HSE06 gives Sn in place of Si at the interface of C49-TiSi2(021) on Si(110) (1.19×10¹⁴ per cm²) (remark: an idealized interface; the same calculation in r2SCAN failed its lab check) a barrier height for electrons (Φ_B,n) of 0.52 eV and a p-type Schottky barrier height of 0.63 eV. r2SCAN gives ordered SrIn0.25Ga0.75 (#25) a free-carrier plasma frequency of 2.75 eV, a Fermi-surface rms average of v_F of 3.66 ×10⁵ m/s, a ρ_0λ product of 25.4 ×10⁻¹⁶ Ω m², a min. plasma freq. of 1.18 eV, a largest principal value of ω_p of 3.57 eV and a product of bulk resistivity and mean free path (ρ_0λ) along the optimal axis of 15.9 ×10⁻¹⁶ Ω m². r2SCAN+rVV10 predicts that Rb5GaAs2 (R-3m) has an unscreened Drude plasma energy of 2.17 eV, an energy of the lowest plasmon mode of 1.48 eV, a width of the transparent window on the high-energy side of the plasmon of 0.93 eV, a solar absorptance α_s (opaque) of 71 %, a visible transmittance T_vis at a film thickness of 10 nm of 89 % and a hyperbolic bandwidth of 0.29 eV. r2SCAN gives hcp Au a heat of formation of 0.00 eV per atom. r2SCAN gives the (100) surface of Na11Li5Ba14N6 (F-43m) (ending in Ba over N) a workfunction of 2.39 eV. r2SCAN gives TiNb4Mo3 (Im-3m) a K_0 of 200 GPa. r2SCAN gives La2Zn5Al3 (#72) a G-modulus of 50.1 GPa, a Young's modulus of 124 GPa, a transverse contraction ratio of 0.23, a theoretical density of 5.75 g/cm3, a bulk modulus of 77.6 GPa and a universal anisotropy index A^U of 0.31. r2SCAN predicts that CaMg5Se6 (C2/m) has an ε_∞ of 5.70, an ionic contribution to the dielectric constant of 11.9, a refractive index n of 2.39, an optical anisotropy Δn of 0.004, a sub-bandgap reflectance of 0.168 and an electronic contribution to the polarizability of 37.5 Å³ per formula unit. mBJ predicts that MgVO3 (#63) has a magnetic moment of 0.20 μB per atom. mBEEF predicts that Er3InO (#221) has an average DOS within approximately ±0.2 eV of the Fermi level of 1.467 states/eV per atom, a spin polarisation of the electronic states near the Fermi level of -81.04 % and a max. atomic spin moment m_s of 2.344 Bohr magnetons. r2SCAN gives CsBeAs (#12) a lowest zone-center optical phonon frequency (negative if imaginary) of 36.51 1/cm, a mean electronic dielectric constant ε_∞ of 5.431 and a static refractive index n(0) averaged over directions of 2.330. HSE06 + SOC predicts that hole-type charge carriers in marcasite-type RuSb2 has a Seebeck coefficient S at T = 300 K and doping concentration 1e+18 cm⁻³ of 445 μV/K, a Seebeck coefficient S at T = 300 K and doping concentration 1e+19 cm⁻³ of 254 μV/K, a Seebeck coefficient S at T = 300 K and doping concentration 1e+20 cm⁻³ of 129 μV/K and a Seebeck coefficient S at T = 300 K and doping concentration 1e+21 cm⁻³ of 61 μV/K. rev-vdW-DF2 gives ordered Ba0.25Sr0.5Ca0.25Se (#10) a transverse sound velocity v_t of the polycrystalline aggregate of 2.536 km/s and a Debye temperature from elastic constants of 265.1 K. r2SCAN gives Sr2Au2Ge3 (Cmcm) an average interband ε₂ between 800 and 2500 nm of 17. r2SCAN predicts that MgNiRh (Imma) has an electron occupation of the 3d subshell per nickel atom of 8.9, an occupied Ni 3d band center relative to the Fermi level of -1.87 eV, an electron occupation of the 4d subshell per rhodium atom of 8.6 and an occupied Rh 4d band center relative to the Fermi level of -2.65 eV. r2SCAN+U gives delafossite CuCrO2 a mean Cr spin magnetic moment including the spin polarization it induces of 3 Bohr magnetons. r2SCAN+rVV10 gives La4YSb5 (I4/m) an electron occupation of the 5d subshell per lanthanum atom of 2.0, an electron occupation of the 4f subshell per lanthanum atom of 0.2, an occupied La 4f band center relative to the Fermi level of -1.21 eV, an electron occupation of the 4d subshell per yttrium atom of 1.8, an electron occupation of the 5s subshell per antimony atom of 1.5 and an occupied Sb 5s band center relative to the Fermi level of -8.56 eV. r2SCAN+rVV10 predicts that LaSnSb2 (#123) has an optical reflectivity R at 450 nm of 62 %, an optical reflectivity R at 550 nm of 62 %, an optical reflectivity R at 633 nm of 64 % and an optical reflectivity R at 650 nm of 65 %. r2SCAN+rVV10 gives carlinite (Tl2S) a mean atomic volume of 28.9 Å³/atom. Measurements on it find a volume of 28.71 Å³/atom (diffraction). r2SCAN gives Ba2InO3Br (#129) a VB1–VB2 splitting of 0.00 eV. r2SCAN gives FeB-type MnB a direction-averaged CLTE at 300 K (full QHA with r2SCAN) of 7.2 ×10⁻⁶ K⁻¹ and a degree of cancellation of the positive thermal expansivity contribution by negative-γ phonon modes at T = 300 K (r2SCAN meta-GGA) of 0.00 %. r2SCAN gives SrSc5Al3 (P63/mcm) a T_Curie of 70 K, a molecular-field ordering temperature of 120 K, a θ_CW of 120 K and a magnon bandwidth W of 177 meV. r2SCAN+U gives Zn2GaV3O8 (#148) a magnetic moment of 0.00 μB per atom. r2SCAN+rVV10 predicts that Ta3B2 (P4/mbm) has a width of the photon-energy interval showing hyperbolic behaviour of 0.00 eV, a C* value in CIELAB colour space of 2, a lightness L* of 77, a color coordinate a* of 0.00, a b* of 2 and a lowest plasma energy E_p over electric-field directions of 4.36 eV. r2SCAN shifted to the HSE06 gap gives cubic double perovskite Sr2MgTeO6 an optical absorption edge at 10 μm⁻¹ (direct transitions only) of 6.13 eV, a 589 nm absorption coefficient due to k-conserving transitions of 0.00 per μm and an ideal solar cell efficiency for a 0.5 μm thick absorber with direct absorption only of 0.0 %. r2SCAN+rVV10 gives YO(NO3) (#54) a CB effective mass m_n* within the layers of 9.2 m_e, a m*_DOS (electrons) of 14 m_e, a CB effective density of states at 300 K of 1.4e+21 cm⁻³, an energy separation between the two lowest conduction bands of 0.00 eV, an effective mass of a hole (m*_h) of 2.6 m_e and an in-plane hole mass of 1.7 m_e. r2SCAN, against HSE06's band edges gives Pd on the Al site in monoclinic AlNbO4 a donor ionization energy of 2.23 eV, a defect acceptor level above the valence band edge of 3.73 eV and an ionisation energy of the defect's deepest level with respect to the closer band edge of 2.23 eV. r2SCAN gives NbNi2Zn (#59) (remark: metallic, and in good metals electrons carry most of the heat) a ratio of bulk to shear moduli (K/G) of 4.28, a longitudinal acoustic velocity of 5.34 km/s, a transverse elastic wave velocity v_t of 2.25 km/s, a Debye-averaged speed of sound of 2.55 km/s, a Debye temperature of 323 K and a minimal lattice thermal conductivity (k_min) of 1.0 W/(m K). DD-r2SCANH predicts that InScO3 (R3c) has a theoretical direct band gap of 5.391 eV. r2SCAN+rVV10 with HSE06 band edges predicts that the tetragonal YVO4(100)/rhombohedral RbHoS2(0001) heterointerface (remark: 4f levels left out) has a valence band discontinuity ΔE_v (positive if higher in YVO4) of -3.85 eV and a conduction band discontinuity ΔE_c (positive if higher in YVO4) of -2.56 eV. r2SCAN predicts that Sn2Ge (C2/m) has a magnetic moment of 0.00 μB per atom. r2SCAN predicts that a neutral vacancy on the Nd sublattice in Nd2Co3Al9 (#63) (Nd-rich conditions) has a ΔE_f without atomic relaxation of 3.78 eV and a change in total magnetic moment excluding 4f moments of 0.0 Bohr magnetons.